1. BeTiGe [No. 129]: DFT (r2SCAN) modulus of rigidity (G) 79 GPa, modulus of elasticity 199 GPa
2. WC-type MoC: DFT (r2SCAN) formation enthalpy -0.2 eV per atom [expt.: formation enthalpy = -8.4 kJ/mol (simple hexagonal, 298 K)]
3. Bi3Pd8Li5 [No. 221]: r2SCAN+rVV10 formation enthalpy -0.4 eV per atom
4. NaFeAs [P4/nmm]: DFT (PBEsol) elastic stiffness coefficient c33 57.29 GPa, elastic stiffness coefficient c44 28.28 GPa, Poisson's ratio (Hill) 0.226, longitudinal wave velocity of the polycrystalline aggregate 4.437 km s⁻¹, speed of sound (shear waves, polycrystal) 2.639 km s⁻¹, Debye temperature (elastic) 337.9 K
5. TiSiC2 [No. 160]: DFT (PBEsol) lowest optical-branch frequency at the BZ center (negative for an imaginary mode) 164.4 1/cm, direction-averaged optical dielectric constant 13.29, long-wavelength refractive index n∞ averaged over polarisation directions 3.645
6. half-Heusler ScPtSb [F-43m]: DFT (PBEsol) theoretical density 9.552 g/cc, average nearest-neighbor distance ⟨dNN⟩ 2.734 angstrom, unit cell dimension a 6.313 angstrom, Pt-site bond length averaged over the 8 nearest neighbours 2.734 angstrom [expt.: a = 6.312 Å (powder)]
7. AlSc2InO6 [No. 146]: MACE-MPA-0 (machine-learned potential) formation enthalpy -3.0 eV per atom
8. cristobalite-type BAsO4 [I-4], at 2.5 GPa: DFT (LDA) average electron effective mass 0.63 m_0
9. double perovskite NbYBa2O6: hybrid DFT (HSE06) theoretical electronic band gap 4.5 eV [expt.: band gap = 3.8 eV (powder, diffuse reflectance)]
10. Na2N2O5 [No. 5]: DFT (r2SCAN) theoretical density 2.28 g/cc, E_compound − E_competing phases 39 meV atom⁻¹, cohesive energy 3.83 eV per atom
11. Al2O2Se [No. 36]: hybrid DFT (HSE06) theoretical electronic band gap 3.0 eV
12. ScInN2 [R3m]: DFT (PBEsol) lowest optical-branch frequency at the BZ center (negative for an imaginary mode) 106.3 1/cm, direction-averaged optical dielectric constant 7.121, average lattice thermal conductivity at 300 K 62.53 W/mK, phonon thermal conductivity κph in the plane normal to c at 300 K 74.40 W/mK, c-axis phonon thermal conductivity κph at T = 300 K 38.80 W/mK, average κL at 300 K (isotopically pure) 62.83 W/mK
13. HgCdSe2 [No. 115]: DFT (PBEsol) (remark: doubtful) average linear CTE at 300 K 2.874 10⁻⁶/K
14. Zn2PH [No. 187]: SevenNet-l3i5 (machine-learned potential) lowest optical-branch frequency at the BZ center (negative for an imaginary mode) -862.6 1/cm
15. Ga2CuSe3I [No. 8]: hybrid DFT (HSE06) theoretical smallest direct gap 1.62 eV
16. InS [No. 194], nanosheet, 2 layers: PET-MAD-S 1.6+D3(BJ) (machine-learned potential) cleaving energy 0.3 J/m2